crystal & symmetry & experimental value & functional & remark & result \\
\hline
Bi$_{2}$Fe$_{4}$O$_{9}$ & R-3c & Bi2Fe4O9 (Pbam): ordered moment = 3.73 μB (single crystal, for Fe, 15 K, single-crystal neutron diffraction) & r2SCAN & - & largest atomic moment 3.83 μB; magnetisation 0.00 T; lead of parallel spins over the best other order -270.3 meV per magnetic atom \\
LiNi4O8 & C2/m & - & r2SCAN+U & - & largest atomic moment 0.96 μB; magnetisation 0.09 T; lead of parallel spins over the best other order 4 meV per magnetic atom \\
Ca$_{2}$AlCrO$_{5}$ & Ima2 & - & r2SCAN & - & largest atomic moment 2.31 μB; magnetisation 0.00 T; lead of parallel spins over the best other order -103 meV per magnetic atom \\
Bi$_{8}$CuSi$_{7}$O$_{28}$ & P1 & - & r2SCAN & the magnetic order is undecided & largest atomic moment 0.94 μB; magnetisation 0.06 T; lead of parallel spins over the best other order 0.0 meV per magnetic atom \\
Sr3Ti4Si16N28 & P-43m & - & r2SCAN & the magnetic order is undecided & largest atomic moment 0.38 μB; magnetisation 0.04 T; size of the spin polarisation at Fermi level 100 %; lead of parallel spins over the best other order 2 meV per magnetic atom \\
K$_{3}$OsNb$_{2}$O$_{6}$(BO$_{3}$)$_{2}$ & Ima2 & - & HSE06 & - & largest atomic moment 1.28 μB; magnetisation 0.00 T; lead of parallel spins over the best other order -66 meV per magnetic atom \\
VNi$_{5}$Pt$_{6}$ & Cmmm & - & r2SCAN & - & largest atomic moment 0.92 μB; magnetisation 0.33 T; size of the spin polarisation at Fermi level 56 % \\
PrThCo4 & R3m & - & r2SCAN & 4f moments left out & largest atomic moment 1.60 μB; magnetisation 0.00 T; size of the spin polarisation at Fermi level 0.00 % \\
Tl$_{3}$HgNi$_{4}$O$_{14}$ & R-3m & - & r2SCAN & - & largest atomic moment 0.18 μB; magnetisation 0.00 T; lead of parallel spins over the best other order -10 meV per magnetic atom \\
Co$_{4}$Ni$_{3}$ & P6$_{3}$/m & - & r2SCAN & - & largest atomic moment 1.96 μB; magnetisation 1.49 T; size of the spin polarisation at Fermi level 62 %; lead of parallel spins over the best other order 119 meV per magnetic atom \\
rock-salt MnO & - & ordered moment = 4.892 μB (rocksalt with rhombohedral distortion below the Neel temperature, for Mn) & r2SCAN+rVV10 & - & largest atomic moment 4.16 μB; magnetisation 0.00 T; lead of parallel spins over the best other order -123.2 meV per magnetic atom \\
Ti6IrGa & Pm-3 & - & r2SCAN & - & largest atomic moment 0.45 μB; magnetisation 0.34 T; size of the spin polarisation at Fermi level 13 %; lead of parallel spins over the best other order 7 meV per magnetic atom \\
Ga$_{2}$RuO$_{6}$ & Pmc2$_{1}$ & - & r2SCAN & - & largest atomic moment 0.81 μB; magnetisation 0.00 T; lead of parallel spins over the best other order -14 meV per magnetic atom \\
Hf$_{2}$Co$_{2}$SnBi & P-4m2 & - & r2SCAN & - & largest atomic moment 0.52 μB; magnetisation 0.00 T; size of the spin polarisation at Fermi level 0.00 %; lead of parallel spins over the best other order -5 meV per magnetic atom \\
Tl$_{4}$Nb$_{4}$O$_{13}$ & R3m & - & r2SCAN+rVV10 & - & largest atomic moment 0.56 μB; magnetisation 0.08 T; size of the spin polarisation at Fermi level 14 % \\
Mn$_{3}$SnC & Pm-3m & ordered moment = 2.5 μB (cubic antiperovskite, for Mn, 6 K, neutron powder diffraction), saturation moment per atom = 0.234 μB (cubic antiperovskite, powder, 5 K, SQUID magnetization) & r2SCAN & - & largest atomic moment 3.04 μB; magnetisation 0.00 T; size of the spin polarisation at Fermi level 0.00 %; lead of parallel spins over the best other order -86 meV per magnetic atom \\
Tb$_{3}$Al & Pm-3m & - & r2SCAN & 4f moments left out; the magnetic order is undecided & largest atomic moment 0.16 μB; magnetisation 0.08 T; size of the spin polarisation at Fermi level 5 %; lead of parallel spins over the best other order 2 meV per magnetic atom \\
K$_{3}$Ta$_{2}$TcO$_{8}$F & Cmmm & - & r2SCAN & - & largest atomic moment 1.51 μB; magnetisation 0.00 T; lead of parallel spins over the best other order -117 meV per magnetic atom \\
Sc$_{9}$Co$_{4}$Ga$_{2}$Si & P4/mmm & - & r2SCAN & the magnetic order is undecided & largest atomic moment 1.42 μB; magnetisation 0.00 T; size of the spin polarisation at Fermi level 0.00 %; lead of parallel spins over the best other order -2 meV per magnetic atom \\
tetragonal spinel CuRh$_{2}$O$_{4}$ & - & ordered moment = 0.56 μB (tetragonally distorted spinel, powder, for Cu, 4 K, neutron scattering) & r2SCAN & - & largest atomic moment 0.43 μB; magnetisation 0.15 T; size of the spin polarisation at Fermi level 94 %; lead of parallel spins over the best other order 11 meV per magnetic atom \\
LiAlMo$_{4}$O$_{8}$ & P6$_{3}$mc & - & r2SCAN+U & - & largest atomic moment 1.70 μB; magnetisation 0.00 T; lead of parallel spins over the best other order -222 meV per magnetic atom \\
Mg$_{2}$Zn$_{2}$NiO$_{5}$ & R-3m & - & HSE06 & - & largest atomic moment 1.70 μB; magnetisation 0.00 T \\
Au$_{3}$Cr$_{11}$O$_{18}$ & P-1 & - & r2SCAN+U & - & largest atomic moment 2.44 μB; magnetisation 0.00 T; lead of parallel spins over the best other order -54 meV per magnetic atom \\
AgCoF$_{6}$ & P-1 & - & r2SCAN+U+rVV10 & - & largest atomic moment 2.97 μB; magnetisation 0.00 T; lead of parallel spins over the best other order -3 meV per magnetic atom \\
Bi$_{4}$Cu$_{3}$V$_{2}$O$_{14}$ & P-1 & - & r2SCAN+U & - & largest atomic moment 0.68 μB; magnetisation 0.00 T; lead of parallel spins over the best other order -7 meV per magnetic atom \\
La$_{2}$Fe$_{3}$Sn$_{5}$ & C2/m & - & r2SCAN & - & largest atomic moment 2.79 μB; magnetisation 0.00 T; size of the spin polarisation at Fermi level 0.00 %; lead of parallel spins over the best other order -15 meV per magnetic atom \\
MnFe2CrO6 & P1 & - & r2SCAN+U & - & largest atomic moment 3.87 μB; magnetisation 0.35 T; lead of parallel spins over the best other order -155 meV per magnetic atom \\
NiSeO$_{3}$ & Pnma & ordered moment = 2.11 μB (perovskite, for Ni, 2.3 K, neutron powder diffraction) & r2SCAN+U & - & largest atomic moment 1.71 μB; magnetisation 0.00 T; lead of parallel spins over the best other order -19 meV per magnetic atom \\
GdCuAs2 & P4/nmm & - & r2SCAN & - & largest atomic moment 7.04 μB; magnetisation 0.00 T; size of the spin polarisation at Fermi level 0.00 %; lead of parallel spins over the best other order -4 meV per magnetic atom \\
HfTa6Fe8Sb7 & R3 & - & r2SCAN & - & largest atomic moment 2.43 μB; magnetisation 0.00 T; lead of parallel spins over the best other order -25 meV per magnetic atom \\
RbCuCoO$_{2}$ & P2$_{1}$ & - & r2SCAN+U & - & largest atomic moment 2.45 μB; magnetisation 0.00 T; lead of parallel spins over the best other order -55.3 meV per magnetic atom \\
Ti$_{6}$PtPb & Pmna & - & r2SCAN & the magnetic order is undecided & largest atomic moment 0.39 μB; magnetisation 0.00 T; size of the spin polarisation at Fermi level 0.00 %; lead of parallel spins over the best other order -3.8 meV per magnetic atom \\